- Cs2Pt3Te2O12 [P-1]: r²SCAN volume 19 Å³/atom
- 2H-copper indium oxide: PBE volume 14 Å³/atom; vs experiment: CuInO2 (R-3m): volume 13.60 Å³/atom (diffraction)
- trigonal Li₇Pt₂As₃ [No. 156]: r²SCAN volume 14 Å³/atom
- monoclinic BeSnB₂O₅ [No. 14]: r²SCAN volume 11 Å³/atom
- kieserite (MgSO₄·H₂O): r²SCAN volume 10 Å³/atom; vs experiment: volume 9.88 Å³/atom (diffraction)
- tetragonal KAgMg₂F₆ [No. 121]: r²SCAN volume 12 Å³/atom
- antifluorite dirubidium sulfide, pressurized to 6 GPa: PET-OMat-S (machine-learned potential) volume 32 Å³/atom; vs experiment: Rb2S (Fm-3m) at ambient pressure: volume 37.31 Å³/atom (diffraction)
- monoclinic HfMn₅Rh₆ [No. 12]: r²SCAN volume 14 Å³/atom
- monoclinic AuBrCl₂ [No. 12]: rev-vdW-DF2 volume 28 Å³/atom
- monoclinic MgTa₃H₄ [No. 10]: r²SCAN volume 11 Å³/atom
- wurtzite zinc monosulfide, biaxially strained by +1% in the (0001) plane: PET-OMat-S+D3(BJ) (machine-learned potential) volume 20 Å³/atom; vs experiment: unstrained ZnS (P63mc): volume 19.81 Å³/atom (diffraction)
- tetragonal ordered Cd₀.₅Hg₀.₅S [No. 115]: PBE volume 27 Å³/atom
- rhombohedral BaInGeH [No. 166]: r2SCAN+rVV10 volume 25 Å³/atom
- perovskite caesium cadmium fluoride: PET-OMAD-S (machine-learned potential) volume 18 Å³/atom
- α-germanium(II) selenide: optB86b-vdW volume 23 Å³/atom; vs experiment: volume 22.91 Å³/atom (diffraction)
- delafossite copper aluminum dioxide [No. 166]: PBEsol+D3 volume 10 Å³/atom; vs experiment: volume 10.04 Å³/atom (diffraction)
- cubic C (carbon) [No. 227], biaxially strained by -2% in the (001) plane: Tersoff (force field) volume 5 Å³/atom; vs experiment: unstrained C (Fd-3m): volume 5.67 Å³/atom (293 K, diffraction)
- cubic HgTe (mercury(II) telluride) [No. 216], pressurized to 6 GPa: PET-OMAD-S+D3(BJ) (machine-learned potential) volume 30 Å³/atom; vs experiment: HgTe (F-43m) at ambient pressure: volume 33.70 Å³/atom (diffraction)
- rhombohedral Mg₅GeAs₂ [No. 166]: r2SCAN+rVV10 volume 21 Å³/atom
- HfNbSb [Pnma]: r²SCAN volume 21 Å³/atom
- rhombohedral Y₃O₃(BO₃) [No. 161]: HSE06 volume 14 Å³/atom
- monoclinic CrCO₃ [No. 11]: r2SCAN+U volume 11 Å³/atom
- orthorhombic LiSrPo₃ [No. 20]: r2SCAN+rVV10 volume 33 Å³/atom
- zinc-blende ZnSe [F-43m]: LAK volume 24 Å³/atom; vs experiment: volume 22.76 Å³/atom (diffraction)